First-principles data

Task: estimate the DFT (r2SCAN) result for KLiP₂O₆ in No. 14.
Answer: V/N 13.9 Å3/atom
In the lab, it shows a volume of 13.83 Å³/atom (diffraction).

Task: estimate the DFT (r2SCAN) result for SrCaAg3 in Cmcm.
Answer: V/N 26.8 Å3/atom

Task: estimate the DFT (r2SCAN) result for Ba8Sr3 in C2/m.
Answer: V/N 64.5 Å3/atom

Task: estimate the DFT (PBEsol) result for SrMgO₂ in No. 152.
Answer: V/N 15.2 Å3/atom

Q: What does DFT (r2SCAN) give for Y₂RhPt₃Ge₄ in No. 115?
A: The V/N is 18.1 Å3/atom.

Task: estimate the MACE-MPA-0 (machine-learned potential) result for Au₇Ag₂In₂ in No. 12.
Answer: V/N 20.0 Å3/atom

Task: estimate the hybrid DFT (HSE06) result for Sc₂InGa₂N₅ in No. 12.
Answer: V/N 10.8 Å3/atom

Q: What does DFT (r2SCAN) give for Zr₆InBi in No. 38?
A: The V/N is 22.8 Å3/atom.

Q: What does PET-OMat-S (machine-learned potential) give for chalcopyrite CuInS2 in I-42d?
A: The V/N is 21.7 Å3/atom.
Experiment gives it a volume of 21.20 Å³/atom (diffraction).

Q: What does MACE-MPA-0 (machine-learned potential) give for Y3PtAg2 in P4/mmm?
A: The V/N is 23.3 Å3/atom.

Q: What does DFT (r2SCAN) give for Ce₂RhIr₃Si₄ in No. 115?
A: The V/N is 17.0 Å3/atom.

Task: estimate the DFT (PBEsol) result for AgZnVO₄ in No. 82 ((100) biaxial strain, ε = +0.8%).
Answer: V/N 15.0 Å3/atom

Q: What does r2SCAN+rVV10 give for KPdNpTe3 in P21/m?
A: The V/N is 33.0 Å3/atom.

Q: What does DFT (r2SCAN) give for Ge₂Si in No. 156?
A: The V/N is 21.8 Å3/atom.

Task: estimate the r2SCAN+rVV10 result for C₃₀H₂₄N₆ in No. 2.
Answer: V/N 10.3 Å3/atom

Q: What does vdW-DF-cx give for CoI₃ in No. 148 (at 4.5 gigapascals)?
A: The V/N is 26.2 Å3/atom.